Computed values

| Crystal | Symmetry | Case | Method | Remark | Result | lab value |
|---|---|---|---|---|---|---|
| orthorhombic RbSc<sub>2</sub>F<sub>7</sub> | Cmmm | - | r2SCAN | - | magnetization M 0.00 μ_B/atom | - |
| trigonal MgZn<sub>5</sub>O<sub>6</sub> | P31m | - | r2SCAN | - | mass per unit volume 5.24 g cm⁻³; decomposition energy ΔE<sub>d</sub> (compound minus competing phases) 16 meV per atom; cohesive energy of the solid 4.02 eV atom⁻¹ | - |
| LiMg2In | Fm-3m | - | r2SCAN | - | formation energy -0.21 eV atom⁻¹ | - |
| monoclinic PtPoO<sub>4</sub> | P2<sub>1</sub>/c | - | r2SCAN+rVV10 | - | mass per unit volume 10.83 g cm⁻³; decomposition energy ΔE<sub>d</sub> (compound minus competing phases) 3 meV per atom; cohesive energy of the solid 4.24 eV atom⁻¹ | - |
| monoclinic NaFeCl<sub>4</sub> | P2<sub>1</sub>/c | - | r2SCAN+U+rVV10 | - | theoretical band gap E<sub>g</sub> 2.06 eV | - |
| tetragonal Ti<sub>2</sub>TcAg | P4/mmm | - | PBE | - | mass per unit volume 7.69 g cm⁻³; decomposition energy ΔE<sub>d</sub> (compound minus competing phases) 5 meV per atom; cohesive energy of the solid 5.27 eV atom⁻¹; DOS at the Fermi level 1.11 per eV per atom | - |
| rock-salt ScS | Fm-3m | at 4 GPa | PBEsol | - | mean atomic volume 16.5 Å³ per atom | ScS (Fm-3m) at ambient pressure: volume 17.23 Å³/atom (diffraction) |
| orthorhombic Nb<sub>4</sub>SnB<sub>4</sub> | Immm | - | PBE | - | mean atomic volume 12.9 Å³ per atom | - |
| hexagonal ScZn<sub>3</sub>P<sub>3</sub> | P6<sub>3</sub>/mmc | - | HSE06 | - | formation energy -0.65 eV atom⁻¹ | - |
| monoclinic Sr<sub>2</sub>Cr<sub>3</sub>NiAs<sub>4</sub> | C2/m | - | r2SCAN | - | magnetization M 0.00 μ_B/atom | - |
| O3-NaCrO<sub>2</sub> | - | double counting: following, kelvin: 600 | PBEsol+DMFT at 600 K | - | magnetic-ion character at the poorer band edge in DMFT, set to 0 if gapless or if a wide band determines the gap 81 %; average long-lived magnetic moment of the Cr atoms from DMFT 2.9 μ_B | - |
| monoclinic Bi<sub>2</sub>GaAlO<sub>6</sub> | Cm | - | r2SCAN+rVV10 | - | mean atomic volume 12.2 Å³ per atom | - |
| MnPtF6 | R-3 | - | PBE | - | theoretical direct band gap 0.94 eV | - |
| ZnSe | - | - | LDA | - | theoretical lowest direct bandgap 1.177 eV | band gap 2.7 eV (bulk) |
| Na3GdBr6 | P21/c | - | r2SCAN+rVV10 | - | mean atomic volume 28.9 Å³ per atom | - |
| antifluorite Li2Te | Fm-3m | - | r2SCAN | - | mass per unit volume 3.40 g cm⁻³; decomposition energy ΔE<sub>d</sub> (compound minus competing phases) -254 meV per atom; cohesive energy of the solid 3.00 eV atom⁻¹ | density 3.39 g/cm³ (fluorite, X-ray), cohesive energy 2.97 eV per atom (heats of formation) |
| tetragonal RbAlGe<sub>3</sub>O<sub>8</sub> | P4<sub>2</sub>/m | - | r2SCAN+rVV10 | - | bulk modulus 178 GPa | - |
| monoclinic TlCaSbTe<sub>3</sub> | C2/m | - | HSE06 | - | theoretical band gap E<sub>g</sub> 0.95 eV | - |
| delafossite ScCuO<sub>2</sub> | R-3m | +2% biaxial strain in the (10-10) plane | PBEsol | doubtful | harmonic average of the effective mass of holes over crystal directions 0.920 m₀ | - |
| SmTbMn2O6 | Pmc21 | - | r2SCAN+U+rVV10 | - | mass per unit volume 7.44 g cm⁻³; decomposition energy ΔE<sub>d</sub> (compound minus competing phases) 1 meV per atom | - |
| orthorhombic Rb<sub>2</sub>Ni<sub>3</sub>As<sub>4</sub> | Fmmm | - | r2SCAN+rVV10 | - | mass per unit volume 4.22 g cm⁻³; cohesive energy of the solid 3.22 eV atom⁻¹; DOS at the Fermi level 0.47 per eV per atom | - |
| beta-MgPd3 | Pm-3m | - | r2SCAN | - | mean density of states in a window of roughly ±0.2 eV centred on E<sub>F</sub> 0.861 states/eV per atom; avg. Fermi velocity v<sub>F</sub> 3.346 10⁵ m/s; polarization-averaged intraband plasma energy 6.056 eV; ρ × λ (directional average) 8.374 10⁻¹⁶ Ω m² | - |
| tetragonal Ta<sub>3</sub>Ru<sub>5</sub>B<sub>2</sub> | P4/mbm | - | r2SCAN | - | mass per unit volume 13.45 g cm⁻³; cohesive energy of the solid 7.36 eV atom⁻¹; DOS at the Fermi level 0.12 per eV per atom | - |
| Tl2TiF6 | P-3m1 | gap: HSE06, wavelength: 225, thickness: 500 | r2SCAN+rVV10 with independent particles and HSE06's gap | - | independent-particle electronic dielectric constant 3.33 | - |
| Mn10Ir16P3 | I4/mmm | - | r2SCAN | - | highest magnetic moment on any atom 3.49 μ_B; saturation magnetic polarisation J<sub>s</sub> 0.00 T; abs((N_↑ − N_↓)/(N_↑ + N_↓)) at E<sub>F</sub> 0.0 %; energetic preference for ferromagnetism over the lowest-lying alternative ordering -321 meV per magnetic atom | - |
| trigonal ordered Zn<sub>0.5</sub>Hg<sub>0.5</sub>Se | P3m1 | - | Stillinger-Weber (force field) | - | polycrystalline shear modulus in the Voigt-Reuss-Hill approximation 22.50 GPa; Young's modulus (Voigt–Reuss–Hill average) 59.88 GPa; single-crystal elastic constant C11 100.4 GPa; single-crystal elastic constant C12 47.21 GPa; single-crystal elastic constant C13 38.59 GPa; single-crystal elastic constant C33 84.54 GPa | - |
| corundum (Al<sub>2</sub>O<sub>3</sub>) | - | - | r2SCAN | - | bulk modulus 256 GPa | bulk modulus 254 GPa (corundum, adiabatic) |
| matlockite-type BaIF | - | - | r2SCAN+rVV10 | - | mean atomic volume 28.5 Å³ per atom | volume 28.74 Å³/atom (diffraction) |
| monoclinic Hg<sub>2</sub>As<sub>3</sub>Cl | C2/c | - | HSE06 | - | theoretical direct band gap 1.91 eV | - |
| trigonal TiSn<sub>2</sub>S<sub>4</sub>Se<sub>2</sub> | P3m1 | +2.25% shear strain between [1-100] and [0001] | HSE03 | - | theoretical lowest direct bandgap 0.877 eV | - |
| BaTiF6 | R-3m | - | r2SCAN | - | magnetization M 0.00 μ_B/atom | - |
| trigonal HfMoN | P3m1 | - | PBEsol | - | single-crystal elastic constant C13 150.1 GPa; single-crystal elastic constant C33 443.1 GPa; single-crystal elastic constant C44 103.7 GPa; polarization-averaged intraband plasma energy 4.579 eV; ω<sub>p</sub> (basal plane) 4.465 eV; ω<sub>p</sub> ∥ c 4.799 eV | - |